compound & space group & system & functional & result & measured \\
\hline
BaPd$_{5}$P$_{2}$ & Immm, no. 71 & - & r2SCAN & nearest neighbours (Pd–P) 2.31 Å; nearest neighbours (Ba–P) 3.36 Å & - \\
wurtzite BP & P6$_{3}$mc, no. 186 & -3.6% uniaxial strain along [0001] & GW (G0W0@r2SCAN) & calculated smallest direct gap 3.511 eV & BP (F-43m): smallest direct gap = 4.25 eV (film, photo- and electroreflectance) \\